| crystal | symmetry | system | functional | result | experiment |
|---|---|---|---|---|---|
| manganic chloride | C2/c | - | r2SCAN+rVV10 | volume 21.2 Å³/atom | - |
| AlBPSb | P3m1 | - | DFT-PBEsol | calculated smallest direct gap 1.137 eV | - |
| CaNi₅Si₃ | Cmcm | compare: mixture | RPBE against the same mixture | energy in RPBE above the mixture of its competing phases -21 meV per atom | - |
| RbMnF₄ | P2₁/c | - | r2SCAN+U | density 3.91 g/cm³; energy above competing phases -23 meV/atom | - |
| ScNi | Pm3̄m | at 12 GPa | LDA (VWN) | density of states within about 0.2 eV of the Fermi level 0.600 states/eV per atom; mean Fermi velocity 6.391 10⁵ m/s | - |
| fcc titanium | - | - | optB86b-vdW | magnetic moment 0.00 μB/atom | - |
| KZn₄SnAs₂ | P6̄m2 | - | DFT-PBEsol | density 5.30 g/cm³; states at Fermi level 0.18 per eV per atom | - |
| TlPaF₆ | Fm3̄m | - | DFT (r2SCAN) | density 3.90 g/cm³; energy above competing phases 39 meV/atom; cohesive energy 5.23 eV/atom | - |
| Ca₂Sb | I4/mmm | - | DFT-PBE | magnetic moment 0.00 μB/atom | - |
| MnCrS2 | C2/m | - | DFT (r2SCAN) | magnetic moment 0.25 μB/atom | - |
| Mg₃Ru | P4/mmm | - | DFT (r2SCAN) | density 4.02 g/cm³; energy above competing phases 139 meV/atom; cohesive energy 2.81 eV/atom; states at Fermi level 0.60 per eV per atom | - |
| TaCdPbSb | P4/nmm | - | PBEsol with the coupling to phonons | Sommerfeld coefficient γ 6.68 mJ/(mol K²) | - |
| MgCdCl₄ | C2/m | atomically thin sheet, 1 layer | DFT (LDA) | cleavage energy 0.15 J/m2 | - |
| CsPbBi | Imm2 | - | DFT (r2SCAN) | density 6.85 g/cm³; energy above competing phases -43 meV/atom; cohesive energy 2.35 eV/atom | - |
| MgAlAsTe | P3m1 | - | r2SCAN+rVV10 | density 4.29 g/cm³; energy above competing phases 190 meV/atom; cohesive energy 3.41 eV/atom | - |
| Li₂Mg₅Ni₃O₁₀ | P1̄ | compare: mixture | RPBE | band gap in RPBE 0.60 eV | - |
| RuCu₂Al | P3̄m1 | - | PET-MAD-S 1.6 (machine-learned potential) | lowest optical phonon at the zone centre (negative if imaginary) 94.21 cm⁻¹ | - |
| chromic chloride | R3̄c | - | DFT-PBE | volume 21.1 Å³/atom | CrCl3 (P3212): volume = 22.60 Å³/atom (diffraction) |
| Cu₂SiTe₃ | Cc | - | DFT-PBE | calculated least direct gap 0.19 eV | - |
| Bi₂ZnO₄ | I222 | - | hybrid DFT (HSE06) | calculated least direct gap 3.36 eV | - |
| europous iodide | Pnma | - | r2SCAN+rVV10 | density 6.10 g/cm³; energy above competing phases 25 meV/atom; cohesive energy 3.60 eV/atom | EuI2 (monoclinic, P21/c): density = 5.5 g/cm³ (298 K) |
| AlN | F-43m | - | PBE0@PBE | calculated smallest direct gap 6.137 eV | AlN (F-43m): smallest direct gap = 5.93 eV (film, spectroscopic ellipsometry) |
| CuAu-ordered Ga2PAs | P-4m2 | +1.5% biaxial strain in the (001) plane | DFT-PBE | calculated smallest direct gap 0.920 eV | GaP0.5As0.5 (alloy, F-43m): smallest direct gap = 2.04 eV (polycrystal, 1e+17 carriers per cm³, 300 K, electroreflectance) |
| scandium oxide fluoride | Fddd | - | DFT (r2SCAN) | density 3.81 g/cm³; cohesive energy 6.62 eV/atom | - |
| CaIr₃B₄ | P6₃/m | - | DFT-PBEsol | magnetic moment 0.00 μB/atom | - |
| PdNiSTe | P3m1 | - | rSCAN | density of states within about 0.4 eV of the Fermi level 0.553 states/eV per atom | - |
| Sr₄ZnTiOs₂O₁₂ | P1̄ | - | r2SCAN+U | calculated band gap 0.62 eV | - |
| NdSBr | P21/c | - | DFT (r2SCAN) | density 4.96 g/cm³; energy above competing phases -16 meV/atom | density = 5.1 g/cm³ (monoclinic, X-ray density) |
| GaAs incorporating 20% GaP and 10^19.3 beryllium atoms per cm³, grown at 1000 °C with anion share 0.57 under a hydrogen pressure of 10^−1 bar and subsequently heat-treated at 550 °C | - | - | HSE (33% exact exchange) defect energies in mass action | supersaturation -0.432 eV | - |
| TiCoCu₂ | P4mm | - | MACE-MPA-0 (machine-learned potential) | bulk modulus 158 GPa | - |
| HfS2 | Fd-3m | - | DFT (r2SCAN) | Fröhlich coupling α of the electrons 1.26; binding of the electrons' large polaron 43.3 meV; Fröhlich coupling α of the holes 1.92; binding of the holes' large polaron 66.5 meV; mean energy of the longitudinal polar phonons 34 meV; electronic permittivity behind the polarons 7.41 | - |
| cadmoindite (cadmium thioindate) | - | - | r2SCAN+rVV10 | magnetic moment 0.00 μB/atom | - |